cubic perovskite BaFeO3 by HSE06 (remark: without LO-TO splitting) → highest Γ-point phonon frequency 450 cm^-1
HfAg5 in P4/mmm, biaxially strained by +1% in the (001) plane by PBEsol (remark: without LO-TO splitting) → highest Γ-point phonon frequency 174 cm^-1
cesium uranyl chloride in C2/m by PBEsol (remark: without LO-TO splitting) → highest Γ-point phonon frequency 885 cm^-1 [experiment: highest zone-centre phonon = 922 cm⁻¹ (infrared spectroscopy)]
L12 MnPt3 in Pm-3m, -1.6% biaxial strain in the (110) plane by PBEsol (remark: without LO-TO splitting) → highest Γ-point phonon frequency 225 cm^-1
Cu2SnBr6 in R-3, at 8 GPa by LDA (remark: without LO-TO splitting) → highest Γ-point phonon frequency 228 cm^-1
Ti3GaAl2 in Cmmm by HSE12s (remark: without LO-TO splitting) → highest Γ-point phonon frequency 334 cm^-1
Pb3SeTe2 in P-3m1 by PBEsol (remark: without LO-TO splitting) → highest Γ-point phonon frequency 130 cm^-1
Ga2AlAs3 in I-4m2, biaxially strained by +2.4% in the (001) plane by LDA (remark: without LO-TO splitting) → highest Γ-point phonon frequency 367 cm^-1
SrSnOSe in Pnma by r2SCAN+rVV10 (remark: without LO-TO splitting) → highest Γ-point phonon frequency 581 cm^-1
Zn2InO2(PO4) in C2/c by r²SCAN (remark: has imaginary modes; without LO-TO splitting) → highest Γ-point phonon frequency 1085 cm^-1
KNa2BN2 in I4/mmm by r²SCAN (remark: without LO-TO splitting) → highest Γ-point phonon frequency 1690 cm^-1
SrMg2Ti2O7 in Imm2 by r²SCAN (remark: has imaginary modes; without LO-TO splitting) → highest Γ-point phonon frequency 781 cm^-1
ZnGaPS in R3m by r²SCAN (remark: without LO-TO splitting) → highest Γ-point phonon frequency 375 cm^-1
InAl3P3As in P3m1 by PBEsol (remark: without LO-TO splitting) → highest Γ-point phonon frequency 447 cm^-1
CdSr4O5 in C2/m by PET-MAD-S 1.6 (machine-learned potential) (remark: without LO-TO splitting) → highest Γ-point phonon frequency 429 cm^-1
Lu2CuB4O10 in P2_1/c by r²SCAN (remark: without LO-TO splitting) → highest Γ-point phonon frequency 1122 cm^-1
YRhC2 in Amm2, uniaxial ε_[010] = +2%, ε⊥ = 0 by HSE06 (remark: without LO-TO splitting) → highest Γ-point phonon frequency 1469 cm^-1
AgFeF4 in Pmna by r2SCAN+U (remark: has imaginary modes; without LO-TO splitting) → highest Γ-point phonon frequency 591 cm^-1
KCe(SO4)2·H2O in P21/c by r2SCAN+U (remark: without LO-TO splitting) → highest Γ-point phonon frequency 3564 cm^-1
Y3Se2S2 in C2/m by MACE-MPA-0 (machine-learned potential) (remark: without LO-TO splitting) → highest Γ-point phonon frequency 266 cm^-1
MgO in P3m1, on the lattice of ZnO by rigid-ion Morse (force field) (remark: without LO-TO splitting) → highest Γ-point phonon frequency 730 cm^-1 [experiment: unstrained MgO (rocksalt, Fm-3m): highest zone-centre phonon = 396.5 cm⁻¹ (single crystal, 295 K, infrared reflectance)]
KFeBr3 in Pnma by r2SCAN+U+rVV10 (remark: without LO-TO splitting) → highest Γ-point phonon frequency 239 cm^-1
skutterudite rhodium triantimonide by r²SCAN (remark: without LO-TO splitting) → highest Γ-point phonon frequency 227 cm^-1
TiGaBr6 in R-3 by r²SCAN (remark: without LO-TO splitting) → highest Γ-point phonon frequency 227 cm^-1
HfPt2Cu in P4/mmm by HSE06 (remark: without LO-TO splitting) → highest Γ-point phonon frequency 177 cm^-1
LaPdSb in F-43m, with the lattice vectors of ErPdSb by PET-OMat-S (machine-learned potential) (remark: without LO-TO splitting) → highest Γ-point phonon frequency 176 cm^-1
La3Y3Bi3Te2Se in Cm, at 2 GPa by PET-MAD-S 1.6 (machine-learned potential) (remark: without LO-TO splitting) → highest Γ-point phonon frequency 155 cm^-1
rock-salt GaTe in Fm-3m, -2% uniaxial strain along [111] by PET-OMat-S (machine-learned potential) (remark: without LO-TO splitting) → highest Γ-point phonon frequency 78 cm^-1 [experiment: unstrained GaTe (C2/m): highest zone-centre phonon = 284 cm⁻¹ (Raman scattering)]
BeCuGaTe3 in Cm by r²SCAN (remark: without LO-TO splitting) → highest Γ-point phonon frequency 458 cm^-1
Ga3AlNP3 in Pmm2 by PBEsol (remark: without LO-TO splitting) → highest Γ-point phonon frequency 495 cm^-1
rock-salt indium arsenide by PBEsol (remark: without LO-TO splitting) → highest Γ-point phonon frequency 122 cm^-1 [experiment: InAs (F-43m): highest zone-centre phonon = 216.3 cm⁻¹ (Raman line scan)]
RhNiCuSn in F-43m by HSE06 (remark: without LO-TO splitting) → highest Γ-point phonon frequency 215 cm^-1